First-principles data

Ge₂BiSbSe₅ (space group Cm)
functional: SevenNet-0 (machine-learned potential)
atomic volume: 28.4 Å^3/atom

Sr₂LaNbO₆ (space group Amm2)
functional: MACE-MPA-0 (machine-learned potential)
wavenumber of the lowest-lying optical phonon at the Brillouin zone centre (negative if imaginary): -86.37 cm^-1

Li2PdS2 (space group Cmc21)
functional: HSE06
computed minimum direct energy gap: 2.30 eV

MoRu₂Al (space group Fm3̄m)
functional: MACE-MPA-0 (machine-learned potential)
wavenumber of the lowest-lying optical phonon at the Brillouin zone centre (negative if imaginary): 107.0 cm^-1

CuVF₆ (space group P1̄)
functional: r2SCAN
crystal density: 3.91 g/cm^3
energy relative to the most stable decomposition products: -28 meV atom⁻¹
cohesive energy of the solid: 4.39 eV atom⁻¹

WTeBr₄ (space group I4)
functional: r2SCAN+rVV10
computed energy gap: 1.17 eV

alpha-BeSO₄, -1% isotropic strain within the (001) plane
functional: PBEsol
atomic volume: 11.7 Å^3/atom
measured: unstrained BeSO4 (I-4): volume = 11.59 Å³/atom (diffraction)

CuTe₂I (space group P2₁/c)
functional: r2SCAN+rVV10, averaged at 300 K
avg. mh*: 2.86 m_0

Sr₂CrNbO₆ (space group Fm3̄m)
functional: HSE06
computed energy gap: 3.31 eV
measured: band gap = 2.36 eV (diffuse reflectance)

Ba₂HfS₄ (space group I4/mmm)
functional: r2SCAN
computed energy gap: 1.18 eV

CsPH₂ (space group P2₁)
functional: r2SCAN
atomic volume: 22.5 Å^3/atom

Ca₃La₂Sb₄ (space group P3̄m1)
functional: the learned potential PET-MAD, at its own relaxed structure and not DFT's
equilibrium volume predicted by a machine-learned interatomic potential: 37.32 Å^3/atom
ML-potential energy of formation for structures optimised with the same potential: -1.183 eV atom⁻¹
formation energy with respect to competing phases, with relaxations and energies from the same ML interatomic potential: 171 meV atom⁻¹

Sr2ScAsS2 (space group I4/mmm)
functional: HSE06
computed energy gap: 0.73 eV

LiYCdTe3 (space group R3m)
functional: r2SCAN+rVV10
formation enthalpy: -1.16 eV atom⁻¹

LaRhSi3 (space group I4mm), (100) surface, 10.6 Å film
functional: PBEsol
mean nearest-neighbour distance: 2.500 Å
height difference between the highest and lowest nuclei in the film: 8.478 Å
minimum nearest-neighbour distance: 2.286 Å

anti-CdI2-type Ag₂F
functional: RPBE
electronic DOS in a window of about ±0.2 eV centered on the Fermi energy: 0.131 states/eV per atom
ħω_p (directional average): 4.404 eV
ωp (basal plane): 5.186 eV
c-axis Drude plasma frequency: 2.092 eV
ρ × λ (directional average): 25.02 10⁻¹⁶ Ω m²
product of resistivity and electron mean free path in the ab plane: 18.10 10⁻¹⁶ Ω m²